Formula  Symmetry  Case  Functional  Volume per atom [Å³/atom]  experimental value
MoW2  I4/mmm  -  PET-OMAD-S (machine-learned potential)  15.6  -
rock-salt TiC  Fm-3m  at 9 GPa  DFT (LDA)  9.4  TiC (Fm-3m) at ambient pressure: volume = 10.13 Å³/atom (diffraction)
ZrIrB  Pnma  -  DFT-PBE  13.8  -
Pb2MgTeO6  R3  -  DFT-r2SCAN  12.8  Pb2MgTeO6 (Fm-3m): volume = 12.79 Å³/atom (diffraction)
CaCdPI  Pmm2  at 1 GPa  DFT-r2SCAN  35.2  -
ScAgBr4  P2/m  ε_[001] = -1.6%, uniaxial  PBE+D3(BJ)  27.9  -
BaCu3InS4  Ama2  -  DFT-r2SCAN  21.1  -
BaPd3Pt2  P6/mmm  -  DFT-PBEsol  18.9  -